First-principles data

[HSE06] Y2ZrN3 [#164], under an applied pressure of 8 GPa (remark: without LO-TO splitting): highest Γ-point phonon frequency = 547 1/cm
[r²SCAN+rVV10] Ba3PbI2 [#15]: Fermi-level DOS projected onto Ba 5d orbitals (per eV per Ba atom) = 0.054, Fermi-level DOS projected onto Pb 6s orbitals (per eV per Pb atom) = 0.00, Fermi-level DOS projected onto Pb 6p orbitals (per eV per Pb atom) = 0.19, Fermi-level DOS projected onto I 5p orbitals (per eV per I atom) = 0.002
[r²SCAN+rVV10] Rb2Cu3AlS4 [#72]: calculated band-gap energy = 2.12 eV
[DD-RSH-CAM] Ge3TeSe2 [#156], Ga-for-Ge substitution, on the 1c lattice site with fractional coordinates 2/3, 1/3, 0.68: trap level E_t − E_v (0/−) = 0.00 eV, trap depth E_c − E_t (0/−) = 0.55 eV
[r2SCAN] ordered MgSe0.2S0.8 [#139], interchange of one S atom and one Se atom, charge: 0: formation energy of a close antisite pair = -0.08 eV
[MEAM (force field)] Co8Pt [#139], uniaxial [110] strain of -0.5%: energy relative to the unstrained structure = 0.154 meV per atom, uniaxial stress (+ tensile, − compressive) = -0.840 GPa
[LDA] Hf2PdP [#63]: DOS near E_F (about ±0.2 eV) = 0.623 states/eV per atom
[r2SCAN] K2Na2MgZn3P4 [#42], uniaxial [100] strain of +2%: lowest optical-branch frequency at the BZ center (negative for an imaginary mode) = 93.52 1/cm
[r2SCAN] KP4N7 [#62]: Fröhlich coupling constant α for electrons = 1.83, polaron binding energy for electrons = 162 meV, conduction-band polaron mass = 1.2 m_e, dimensionless Fröhlich hole–phonon coupling constant = 3.27, polaron binding energy for holes = 295 meV
[r2SCAN] Ba3Rh3In2 [#62]: shortest Rh–In distance = 2.63 Å, shortest Ba–Rh distance = 3.02 Å
[r2SCAN] MgHf2C [R-3m], Si substituting for C, 1 in 13: lattice constant a = 3.304 Å, c-axis lattice parameter = 23.31 Å, mean dopant–neighbour distance over the 6 closest atoms = 2.481 Å, relative change in mean atomic volume = 1.850 %
[r2SCAN] Ca2LaRuO6 [Pc]: RMS atomic displacement (Ca, a axis, 298 K) = 0.083 Å, RMS atomic displacement (Ca, b axis, 298 K) = 0.078 Å, rms thermal displacement of Ca atoms parallel to c at 298 K = 0.087 Å, RMS atomic displacement (La, a axis, 298 K) = 0.082 Å, RMS atomic displacement (La, b axis, 298 K) = 0.077 Å, rms thermal displacement of La atoms parallel to c at 298 K = 0.081 Å
[PBEsol] Rh2PtNiAl4 [#166], shear strain of +3% between the [1-100] and [0001] directions: DOS near E_F (about ±0.2 eV) = 0.544 states/eV per atom, energy relative to the unstrained structure = 0.333 meV per atom, shear stress component = 0.343 GPa
[HSE06] GdTiSbO6 [#149]: calculated band-gap energy = 4.62 eV
[HSE06] ScIn3S6 [#146]: calculated direct gap E_g^dir = 2.43 eV, calculated band-gap energy (incl. SOC) = 2.30 eV
[r2SCAN] Pt2Sn3 on AlGaN2(0001): γ_int = 1.46 J m-2
[r²SCAN+rVV10 shifted to the HSE06 gap] C12H15N5O3 [#2]: zero-frequency electronic refractive index = 1.76, electronic contribution to the dielectric constant = 3.08, real part of the complex refractive index at 589 nm = 1.81, birefringence in the long-wavelength limit = 0.456, birefringence value (Δn) at λ = 589 nm = 0.531, V-number = 19
[HSE06] cubic Y2O3 [Ia-3], Ca on Y's site next to a vacancy of Y: association energy (isolated defects minus complex) for Ca_Y^- + V_Y^2- → (Ca_Y–V_Y)^3- = -0.27 eV
[r2SCAN] Sr8CaCu4Re3O24 [#221]: E_hull = 63 meV per atom, crystal binding energy relative to isolated atoms = 5.33 eV/atom, density = 6.33 g/cm3, formation energy per atom including spin-orbit coupling = -2.252 eV/atom
[r²SCAN with spin–orbit coupling] LiSbS2 [C2/c] (remark: The undoped crystal's own electrons and holes change the coefficient by 10 μV/K or more up to 10¹⁸ per cm³ at 600 K and up to 10¹⁹ at 900 K, and the second set's often at heavier doping and lower temperature too. Those values hang on the gap, and on giving electrons and holes the same relaxation time. r2SCAN usually makes a gap too narrow. HSE06 gives these bands a gap of 0.92 eV): intrinsic conductivity per unit relaxation time (σ/τ) at T = 300 K = 2.9e-05 ×10¹⁸ per Ω m s, intrinsic conductivity per unit relaxation time (σ/τ) at T = 600 K = 0.024 ×10¹⁸ per Ω m s, intrinsic conductivity per unit relaxation time (σ/τ) at T = 900 K = 0.28 ×10¹⁸ per Ω m s
[HSE03] Pt3In [#139]: average volume per atom = 16.3 Å³ per atom; vs measured: Pt3In (Pm-3m): volume = 15.86 Å³/atom (diffraction)
[PET-OMat-S (machine-learned potential)] FeNiPt8 [#10]: E_f = -0.09 eV/atom
[PET-OMat-S (machine-learned potential)] MgYZn2Pb [#119]: VRH shear modulus G = 22.89 GPa, isotropic Young's modulus in the Voigt–Reuss–Hill (VRH) scheme = 60.25 GPa, elastic stiffness coefficient c11 = 73.86 GPa, elastic stiffness coefficient c12 = 50.23 GPa, elastic stiffness coefficient c13 = 37.84 GPa, elastic stiffness coefficient c33 = 92.40 GPa
[r²SCAN+rVV10] C24H28LiN8PrS4 [I-4]: Pr 5d orbital occupancy per atom = 1.5, normalized first moment of the occupied Pr 5d projected density of states about the VBM = -2.01 eV, C 2p orbital occupancy per atom = 2.7, normalized first moment of the occupied C 2p projected density of states about the VBM = -5.37 eV, N 2p orbital occupancy per atom = 3.6, normalized first moment of the occupied N 2p projected density of states about the VBM = -4.31 eV
[r²SCAN+rVV10] SnS/CdPSe3 bilayer: interlayer binding energy = 15.30 meV Å⁻², interlayer separation = 3.445 Å, interfacial dipole shift = 0.018 eV
[r²SCAN+rVV10] Sr6TeSe3S2 [#12]: average on-site force constant of Sr = 77 N/m, average on-site force constant of Te = 95 N/m, average on-site force constant of Se = 75 N/m, average on-site force constant of S = 66 N/m
[HSE06] Na4TlIn3O8 [R-3m]: calculated band-gap energy (incl. SOC) = 2.80 eV
[r2SCAN] YMn6Si6 [#191]: max. atomic-sphere spin moment m_s = 2.25 μB, altermagnetic stabilisation energy, min E_other − min E_AM = -184 meV per magnetic atom
[r2SCAN] Zr5Sn3Si [P63/mcm], (0001) surface, ending in half a plane of Zr2Si over Zr3Sn3: outward relaxation of surface Zr atoms relative to the slab center = -0.21 Å, outward relaxation of surface Si atoms relative to the slab center = -0.31 Å
[r2SCAN] La2NiGeN [#11]: La 5d orbital occupancy per atom = 1.8, centroid of the occupied La 5d PDOS (E_F = 0) = -2.20 eV, La 4f orbital occupancy per atom = 0.2, centroid of the occupied La 4f PDOS (E_F = 0) = -1.74 eV, Ni 3d orbital occupancy per atom = 8.7, centroid of the occupied Ni 3d PDOS (E_F = 0) = -1.83 eV
[r²SCAN+rVV10] cubic HfN(100) grown on tetragonal HgCdTe2(001) [zincblende (100)] (remark: this method failed a lab check: work of separation): work of separation (WoS) = 1.35 J m-2
[r²SCAN+rVV10] fcc Ni(100) grown on rhombohedral LiNbO3(11-20): closest atomic contact across the interface = 1.89 Å